{"formula": "MnCdPbCl6", "sg": "P-31c, trigonal", "xc": "r2SCAN+U+rVV10", "E_form [eV per atom]": -1.44}
{"formula": "Be4Ni4P", "sg": "R3m, rhombohedral", "xc": "r2SCAN", "E_form [eV per atom]": -0.43}
{"formula": "NbZrMnK5O5F6", "sg": "P-42_1m, tetragonal", "xc": "r2SCAN+U+rVV10", "E_form [eV per atom]": -3.08}
{"formula": "TiNbAu", "sg": "P21/m", "xc": "r2SCAN", "E_form [eV per atom]": -0.25}
{"formula": "NdN (neodymium(III) nitride)", "sg": "F-43m, cubic", "xc": "r2SCAN", "E_form [eV per atom]": -1.41, "lab value": "NdN (NaCl type, Fm-3m): formation enthalpy = -73 kcal/mol"}
{"formula": "AlCr5", "sg": "Cmmm, orthorhombic", "xc": "r2SCAN", "E_form [eV per atom]": -0.08}
{"formula": "U3Rb3Ge2O13", "sg": "P-62c, hexagonal", "xc": "r2SCAN+U", "E_form [eV per atom]": -2.82}
{"formula": "ordered Hf0.5Zr0.5NiSiGe", "sg": "Pm, monoclinic", "case": "2 + 2 superlattice", "xc": "HSE06", "E_form [eV per atom]": -0.62}
{"formula": "Au2Ga2S3Se", "sg": "R3m", "xc": "vdW-DF3-opt2", "remark": "doubtful: it includes the strain energy of another functional's geometry", "E_form [eV per atom]": -0.16}
{"formula": "PdGd", "sg": "Cmcm, orthorhombic", "xc": "PBEsol", "E_form [eV per atom]": -0.85, "lab value": "formation enthalpy = -165 kJ/mol (by direct synthesis calorimetry)"}
{"formula": "SnZnLi2S2Se2", "sg": "C2, monoclinic", "xc": "MACE-MPA-0 (machine-learned potential)", "E_form [eV per atom]": -0.86}
{"formula": "Os3AcTl2O12", "sg": "R-3m, rhombohedral", "xc": "r2SCAN", "E_form [eV per atom]": -1.42}
{"formula": "Zn2HgLiF8", "sg": "Cmmm, orthorhombic", "xc": "r2SCAN", "E_form [eV per atom]": -2.22}
{"formula": "Mg6IrPt2", "sg": "P-3m1", "xc": "r2SCAN", "E_form [eV per atom]": -0.53}
{"formula": "Y2BC", "sg": "C2/m, monoclinic", "xc": "vdW-DF3-opt2", "E_form [eV per atom]": -0.49}
{"formula": "La4GeI5", "sg": "C2/m", "xc": "r2SCAN+rVV10", "E_form [eV per atom]": -1.54}
{"formula": "Zr2ScAg", "sg": "Pmm2, orthorhombic", "xc": "OFR2", "E_form [eV per atom]": -0.10}
{"formula": "yellow-phase caesium tin iodide", "xc": "revPBE", "E_form [eV per atom]": -0.95}
{"formula": "RhTa5", "sg": "Cmmm, orthorhombic", "xc": "r2SCAN", "E_form [eV per atom]": -0.23}
{"formula": "SnIn2ZnP4", "sg": "I-42m, tetragonal", "xc": "r2SCAN+rVV10", "E_form [eV per atom]": -0.30}
{"formula": "CuDyOTe", "sg": "P4/nmm, tetragonal", "xc": "r2SCAN-L", "remark": "doubtful: it includes the strain energy of another functional's geometry", "E_form [eV per atom]": -1.87}
{"formula": "AgCo3Ru", "sg": "R3m, rhombohedral", "xc": "r2SCAN", "remark": "doubtful: it includes the strain energy of another functional's geometry", "E_form [eV per atom]": 0.28}
{"formula": "Cu2La4O", "sg": "I4/mmm, tetragonal", "xc": "r2SCAN+rVV10", "E_form [eV per atom]": -0.94}
{"formula": "YPSe3S", "sg": "P-1, triclinic", "xc": "r2SCAN+rVV10", "E_form [eV per atom]": -1.04}